Q: What does r2SCAN+rVV10 give for ordered MoSe0.5S1.5 [P-6m2] (T = 300 K)?
A: The median MFP of heat-carrying phonons is 150 nm, the median group speed of heat-conducting phonon modes is 3.6 km s⁻¹ and the thermal-conductivity-weighted median phonon lifetime is 35 ps.

Task: estimate the r2SCAN+rVV10 result for the (100) surface of TiGeTe6 [C2/m].
Answer: specific surface energy 0.17 J m-2

Task: estimate the HSE06 result for cubic BN (+3.6% [001] uniaxial strain, lateral dimensions fixed).
Answer: calculated minimum direct band gap 10.27 eV, strain energy E_s 19.26 meV per atom and uniaxial stress (+ tensile, − compressive) 29.09 GPa
In the lab, BN (hexagonal layered, P63/mmc) shows a smallest direct gap of 6.36 eV (film, 300 K, photocurrent excitation spectroscopy).

Task: estimate the r2SCAN result for BaHfSbP [Cm].
Answer: ρ_calc 6.856 g/cm3, average distance from each atom to its closest neighbor 2.844 Å, length of lattice vector a 7.285 Å, lattice parameter b 12.45 Å, cell length c 7.856 Å and β (conventional cell) 107.2 °

Task: estimate the HSE06 result for a Ge substitutional on Si (next to 8 Nb and 2 Si) in TaNb4Si3 [C2/c] (1 in every 12 substituted).
Answer: energy of substitution 0.61 eV

Task: estimate the r2SCAN result for the Mg2Ag5 (51-1) surface [C2/c].
Answer: specific surface energy 0.96 J m-2

Task: estimate the r2SCAN result for ordered Hg0.8Zn0.2Se0.2Te0.8 [I-4m2].
Answer: average volume per atom 32.9 Å³ per atom

Task: estimate the r2SCAN result for Y3Ni8Ga [R3m].
Answer: reflectivity at 450 nm 51 %, reflectivity at 550 nm 56 %, reflectivity at 633 nm 59 % and reflectivity at 650 nm 58 %

Task: estimate the r2SCAN+rVV10 result for BiPdTe [P213].
Answer: reflectivity at 450 nm 61 %, reflectivity at 550 nm 54 %, reflectivity at 633 nm 54 % and reflectivity at 650 nm 55 %

Q: What does HSE06 give for ordered Cs0.5K0.5H2 [P1]?
A: The calculated E_g (direct) is 3.74 eV and the bandgap calculated with spin–orbit coupling (SOC) is 3.74 eV.

Task: estimate the r2SCAN+rVV10 result for Cu2GaTe2Se [Cc].
Answer: per-atom electron population of the occupied Cu(3d) states 9.7, centroid of the occupied Cu 3d PDOS (E_F = 0) -2.51 eV, per-atom electron population of the occupied Ga(4s) states 1.1, centroid of the occupied Ga 4s PDOS (E_F = 0) -7.25 eV, per-atom electron population of the occupied Ga(4p) states 1.8 and per-atom electron population of the occupied Te(5s) states 1.8

Task: estimate the r2SCAN result for Sc2VCo3 [P63/mmc].
Answer: magnetic moment per atom 0.00 μ_B/atom

Q: What does HSE06 give for La4PdO8 [Cmmm]?
A: The calculated band gap is 2.99 eV.

Task: estimate the r2SCAN result for ScCoPdIn [F-43m].
Answer: magnetic moment per atom 0.30 μ_B/atom

Q: What does rev-vdW-DF2 give for NbPtS4 [P2/m]?
A: The formation energy from the elements is -0.69 eV atom⁻¹.

Task: estimate the r2SCAN result for a Re substitutional on Si in Pt2Si [I4/mmm] (1 in every 8 substituted).
Answer: density of states N(E) averaged over approximately E_F ± 0.4 eV 0.320 states/eV per atom, electron spin polarization in an energy window around E_F 10.62 %, net spin magnetic moment per cell 2.072 μ_B and largest atomic spin magnetic moment 1.492 μ_B

Task: estimate the r2SCAN+rVV10 result for Rb2VSeS2 [C2/m].
Answer: average Bader charge of Rb 0.82 e, average Bader charge of V 1.46 e, average Bader charge of Se -1.01 e and average Bader charge of S -1.05 e

Task: estimate the r2SCAN result for Pd2AuSn2 [P-3m1].
Answer: d_NN(Pd–Sn) 2.72 Å and d_NN(Pd–Au) 2.81 Å

Task: estimate the r2SCAN with HSE06's shift result for a-In2O3-ZnO-Ga2O3 (molar ratio 31.3:47.3:21.4) (remark: a learned potential made the glass).
Answer: refractive index at 633 nm 2.054

Task: estimate the r2SCAN result for YZn11Al [C2/m] (remark: metallic, and in good metals electrons carry most of the heat).
Answer: bulk-to-shear modulus ratio 1.49, v_l 5.04 km s⁻¹, sound velocity v_T (shear mode) 3.00 km s⁻¹, Debye sound velocity v_D 3.33 km s⁻¹, Debye characteristic temperature 399 K and minimal lattice thermal conductivity (k_min) 1.0 W/(m K)

Task: estimate the r2SCAN result for the SrCuP (11-20) surface [P-6m2] (14.1 Å thick film).
Answer: CBM depth below vacuum 2.93 eV

Q: What does r2SCAN+rVV10 shifted to the HSE06 gap give for C18H12N2NiO4 [C2/m]?
A: The photon energy hν at the 1 per micron onset of direct absorption is 3.42 eV, the calculated absorption onset relative to the band gap is 0.07 eV, the photon energy hν at the 10 per micron onset of direct absorption is 3.98 eV, the α_dir(589 nm) is 0.00 per μm and the limiting efficiency of a 0.5-micrometre-thick solar cell based on the direct absorption spectrum is 0.9 %.

Task: estimate the r2SCAN+rVV10 with HSE06 band edges result for GeBi2Te4 on In2Se3-down.
Answer: conduction band discontinuity ΔE_c (positive if higher in the top layer) -0.712 eV

Task: estimate the r2SCAN+rVV10 result for Nb6TeSe2 [C2/m].
Answer: per-atom electron population of the occupied Nb(4d) states 4.2, centroid of the occupied Nb 4d PDOS (E_F = 0) -2.30 eV, per-atom electron population of the occupied Te(5s) states 1.7, centroid of the occupied Te 5s PDOS (E_F = 0) -12.26 eV, per-atom electron population of the occupied Te(5p) states 4.2 and centroid of the occupied Te 5p PDOS (E_F = 0) -4.00 eV